{"formula": "CaSrCs2Br6", "sg": "Fm-3m", "xc": "r2SCAN meta-GGA", "theoretical smallest direct gap [eV]": 5.032}
{"formula": "Si2CGe", "sg": "I-42d", "xc": "mBEEF", "theoretical smallest direct gap [eV]": 0.843}
{"formula": "CaB2C2", "sg": "Pnnm", "xc": "OFR2", "remark": "doubtful: the gap is so narrow that the bands may be crossed or inverted", "theoretical smallest direct gap [eV]": 0.398}
{"formula": "stannite ZnAg2SiSe4", "case": "biaxially strained by -1% in the (001) plane", "xc": "TASK", "theoretical smallest direct gap [eV]": 1.782}
{"formula": "chalcopyrite-type CuPN2", "case": "+0.8% uniaxial strain parallel to [001]", "xc": "DSH", "theoretical smallest direct gap [eV]": 4.533}
{"formula": "In2Cu2Te3S", "sg": "C2", "case": "+1.6% uniaxial strain parallel to [001]", "xc": "DFT-LDA", "remark": "doubtful: the gap is so narrow that the bands may be crossed or inverted", "theoretical smallest direct gap [eV]": 0.085}
{"formula": "Zn3Pb2S3Se2", "sg": "R3m", "case": "cell parameters taken from Hg2Zn3S3Se2", "xc": "HSE06 hybrid DFT", "theoretical smallest direct gap [eV]": 1.506}
{"formula": "BiCu2SbS2Cl4", "sg": "Amm2", "xc": "HSE06+D3", "theoretical smallest direct gap [eV]": 1.575}
{"formula": "Cu2MgSnS2Se2", "sg": "C2", "xc": "M06-HF", "theoretical smallest direct gap [eV]": 6.565}
{"formula": "C4H5N3S", "sg": "P-1", "xc": "SOGGA11", "theoretical smallest direct gap [eV]": 3.886}
{"formula": "tetrachlorosilane", "sg": "I-43m", "xc": "rVV10", "theoretical smallest direct gap [eV]": 5.431}
{"formula": "AlInP2", "sg": "P3m1", "case": "+3% biaxial strain parallel to (0001), zero out-of-plane strain", "xc": "DD-RSH-CAM", "theoretical smallest direct gap [eV]": 2.046, "experimental value": "Al0.5In0.5P (alloy, F-43m): smallest direct gap 2.69 eV (film, 5 K)"}
{"formula": "AlGa3N2P2", "sg": "Cm", "case": "+1.5% uniaxial strain parallel to [010]", "xc": "AM05", "theoretical smallest direct gap [eV]": 0.288}
{"formula": "SnIn2ZnN4", "sg": "I-4", "xc": "HSE06 hybrid DFT", "theoretical smallest direct gap [eV]": 0.861}
{"formula": "NaGaIn2Cl6", "sg": "R-3", "xc": "r²SCAN+SOC", "theoretical smallest direct gap [eV]": 3.334}
{"formula": "gamma-indium(II) selenide", "case": "biaxially strained by +2.4% in the (10-10) plane", "xc": "evGW0@r²SCAN", "theoretical smallest direct gap [eV]": 1.472, "experimental value": "unstrained InSe (rhombohedral, R3m): smallest direct gap 1.35 eV"}